Calculated properties

Crystal & Symmetry & System & Theory & Remark & Result & measured \\
\hline
tetragonal MnFeNi₄GaSi & P4mm & 2/2 superlattice & PBEsol & - & N(E) within ~0.4 eV of E_F 0.755 states/eV per atom; spin polarization around the Fermi energy -37.87 %; maximum local spin moment 3.201 Bohr magnetons & - \\
AgMgGaSe3 & Cm & - & HSEsol & without LO-TO splitting & highest optical phonon frequency at Γ 307 cm^-1 & - \\
orthorhombic Sb2Se3 & Pnma & - & r2SCAN+rVV10 & without LO-TO splitting & highest optical phonon frequency at Γ 230 cm^-1 & highest zone-centre phonon 213 cm⁻¹ (at 300 K, by Raman spectroscopy, on a single crystal) \\
tetragonal TaNbWMn & P4mm & - & r²SCAN & - & real part of the dielectric constant at a wavelength of 633 nm 2.8; imaginary dielectric function ε_2(633 nm) 26 & - \\
tetragonal TeO₂ & P4₂/mbc & - & r2SCAN+rVV10 & - & calculated density 5.53 g/cm³; signed distance to the hull of all other phases (positive above) 48 meV per atom; energy of cohesion 3.79 eV/atom & TeO2 (P41212): cohesive energy 241.8 kcal/mol, or 3.495 eV per atom; TeO2 (paratellurite, P41212): density 5.99 g/cm³ (298 K) \\
MgZrO3 & R-3 & - & r²SCAN & - & in-plane electron effective mass m*_ab 2.8 m_e; electron effective mass along the c axis 8.6 m_e & - \\
monoclinic CaB₅O₈(OH)·H₂O & P2₁/c & Be_B defect, 4e (0.09, 0.15, 0.55), under optimal growth conditions for forming this defect & r2SCAN+rVV10 with HSE06 band edges & further charges may be stable & formation energy at the VBM for charge state 0 2.78 eV; formation energy at the VBM for charge state -1 4.09 eV & - \\
tetragonal Cs₈Au₅H & I4̄ & - & r²SCAN & - & Drude plasma frequency 1.15 eV; root-mean-square Fermi velocity 1.49 ×10⁵ m/s; λ × ρ_0 60.9 ×10⁻¹⁶ Ω m²; ω_p,min 1.01 eV; maximum Drude plasma frequency 1.21 eV; best-axis ρλ 55.7 ×10⁻¹⁶ Ω m² & - \\
Sc₁.₂₅Gd₀.₇₅O₃ & Ia3̄ & randomly substituted solid solution & r²SCAN & - & average magnitude of the local Gd spin moment (atomic spheres) 6.82 Bohr magnetons & - \\
RbAuF4 & I4/mcm & electrons & HSE06 with spin–orbit coupling & - & S at carrier concentration 1e+18 cm⁻³ and T = 300 K -717 μV/K; S at carrier concentration 1e+19 cm⁻³ and T = 300 K -519 μV/K; S at carrier concentration 1e+20 cm⁻³ and T = 300 K -322 μV/K; S at carrier concentration 1e+21 cm⁻³ and T = 300 K -134 μV/K & - \\
(100)-oriented monoclinic ordered MgSnAs₀.₅P₁.₅ surface & C2 & outermost layer a half-occupied layer of AsP, subsurface MgSn, from the bulk band edges & HSE06 & - & surface electron affinity 3.87 eV & - \\
tetragonal SrLaAlO₄ & I4mm & - & r²SCAN & - & Raman shift of the strongest line 469 cm^-1; percent area of the most intense Raman band 30; Raman scattering efficiency of the most intense mode 32 ×10⁻⁹ per cm per sr; Raman efficiency summed over all modes 100 ×10⁻⁹ per cm per sr; average electronic dielectric constant 4.01 & SrLaAlO4 (tetragonal, I4/mmm): electronic permittivity 4.2 (along a, infrared reflectance) \\